First-principles data

Compound, Space group, experiment, Theory, Remark, Result
Li2MnO2F, P-1, -, HSE06, -, largest magnitude of the magnetisation integrated over one Mn-centred atomic sphere 3.29 μ_B
FeY3O6, Cmc21, -, HSE06, -, largest magnitude of the magnetisation integrated over one Fe-centred atomic sphere 3.77 μ_B; largest magnitude of the magnetisation integrated over one O-centred atomic sphere 0.18 μ_B
K2MgRh2O6, R-3, -, HSE06, -, largest magnitude of the magnetisation integrated over one Rh-centred atomic sphere 0.62 μ_B
BiI3-type FeCl3, -, "ordered moment = 4.3 μB (for Fe, 4.2 K, neutron diffraction)", HSE06, -, largest magnitude of the magnetisation integrated over one Fe-centred atomic sphere 4.11 μ_B; largest magnitude of the magnetisation integrated over one Cl-centred atomic sphere 0.21 μ_B
PtAg3F8, C222, -, HSE06, -, largest magnitude of the magnetisation integrated over one Ag-centred atomic sphere 0.52 μ_B; largest magnitude of the magnetisation integrated over one F-centred atomic sphere 0.13 μ_B
SrCr2O4, Pnma, -, HSE06, -, largest magnitude of the magnetisation integrated over one Cr-centred atomic sphere 2.48 μ_B
NbCoBaO5, C2/c, -, HSE06, -, largest magnitude of the magnetisation integrated over one Co-centred atomic sphere 2.93 μ_B; largest magnitude of the magnetisation integrated over one O-centred atomic sphere 0.18 μ_B
C20H28CuNa2O26, C2/m, -, HSE06, -, largest magnitude of the magnetisation integrated over one Cu-centred atomic sphere 0.82 μ_B
MgFe3(P2O7)2, P21/c, -, HSE06, -, largest magnitude of the magnetisation integrated over one Fe-centred atomic sphere 3.44 μ_B
InCa6O8, Fm-3m, -, HSE06, -, largest magnitude of the magnetisation integrated over one O-centred atomic sphere 0.17 μ_B
MoSc2K3O6, C2/m, -, HSE06, -, largest magnitude of the magnetisation integrated over one Mo-centred atomic sphere 1.75 μ_B
Fe2HBr6, P-1, -, HSE06, -, largest magnitude of the magnetisation integrated over one Fe-centred atomic sphere 3.87 μ_B; largest magnitude of the magnetisation integrated over one Br-centred atomic sphere 0.20 μ_B
C16H16CuN2S4, P21/c, -, HSE06, -, largest magnitude of the magnetisation integrated over one Cu-centred atomic sphere 0.46 μ_B
CoP2O6, C2/c, -, HSE06, -, largest magnitude of the magnetisation integrated over one Co-centred atomic sphere 2.64 μ_B
IrAgLa2O6, R-3, -, HSE06, -, largest magnitude of the magnetisation integrated over one Ir-centred atomic sphere 0.92 μ_B
CuCs3Br5, Ibam, -, HSE06, -, largest magnitude of the magnetisation integrated over one Cu-centred atomic sphere 0.63 μ_B
Cr2Ba3O6, R-3c, -, HSE06, -, largest magnitude of the magnetisation integrated over one Cr-centred atomic sphere 2.49 μ_B
C5H5CuN3O6, C2/c, -, HSE06, -, largest magnitude of the magnetisation integrated over one Cu-centred atomic sphere 0.75 μ_B
MnFr2I5, I4mm, -, HSE06, -, largest magnitude of the magnetisation integrated over one Mn-centred atomic sphere 4.26 μ_B
C12H8CuN2O4, C2/c, -, HSE06, -, largest magnitude of the magnetisation integrated over one Cu-centred atomic sphere 0.71 μ_B
Bi2FeAlO6, R3, -, HSE06, -, largest magnitude of the magnetisation integrated over one Fe-centred atomic sphere 3.99 μ_B; largest magnitude of the magnetisation integrated over one O-centred atomic sphere 0.13 μ_B
Sr3IO7, Cm, -, HSE06, -, largest magnitude of the magnetisation integrated over one O-centred atomic sphere 0.85 μ_B
MnLaTl2Br8, P-1, -, HSE06, -, largest magnitude of the magnetisation integrated over one Mn-centred atomic sphere 3.98 μ_B
BiSnSr4O, Cmcm, -, HSE06, -, largest magnitude of the magnetisation integrated over one Sn-centred atomic sphere 0.27 μ_B
CoYCsBr6, C2, -, HSE06, -, largest magnitude of the magnetisation integrated over one Co-centred atomic sphere 2.69 μ_B
Cu3CoP4O16, Pm, -, HSE06, -, largest magnitude of the magnetisation integrated over one Co-centred atomic sphere 3.08 μ_B; largest magnitude of the magnetisation integrated over one O-centred atomic sphere 0.12 μ_B
Cu3Ba2LiO6, Fmmm, -, HSE06, -, largest magnitude of the magnetisation integrated over one Cu-centred atomic sphere 0.66 μ_B; largest magnitude of the magnetisation integrated over one O-centred atomic sphere 0.20 μ_B
Fe2LiKCl8, C2/m, -, HSE06, -, largest magnitude of the magnetisation integrated over one Fe-centred atomic sphere 3.94 μ_B; largest magnitude of the magnetisation integrated over one Cl-centred atomic sphere 0.15 μ_B
SnV2P3O12, C2, -, HSE06, -, largest magnitude of the magnetisation integrated over one V-centred atomic sphere 1.50 μ_B
TbYCr2O8, F222, -, HSE06, 4f moments left out, largest magnitude of the magnetisation integrated over one Cr-centred atomic sphere 0.79 μ_B
Tc2CaCs3O8, P-3m1, -, HSE06, -, largest magnitude of the magnetisation integrated over one Tc-centred atomic sphere 0.65 μ_B
AlPt2Ba5O11, Pnma, -, HSE06, -, largest magnitude of the magnetisation integrated over one Pt-centred atomic sphere 0.32 μ_B; largest magnitude of the magnetisation integrated over one O-centred atomic sphere 0.20 μ_B